First-principles data

- SbTa3 in No. 223: SevenNet-0 (machine-learned potential) mean atomic volume 18.6 Å^3/atom [expt.: volume 18.24 Å³/atom (diffraction)]
- cubic Cl2Sr, biaxially strained by -0.5% in the (110) plane: DFT-PBEsol mean atomic volume 27.4 Å^3/atom [expt.: unstrained Cl2Sr (Fm-3m): volume 28.30 Å³/atom (diffraction)]
- delta-H2Ti in No. 225, pressurized to 6 GPa: SCAN mean atomic volume 6.8 Å^3/atom [expt.: H2Ti (Fm-3m) at ambient pressure: volume 7.42 Å³/atom (diffraction)]
- half-Heusler AsIrTi: DFT-PBE mean atomic volume 17.5 Å^3/atom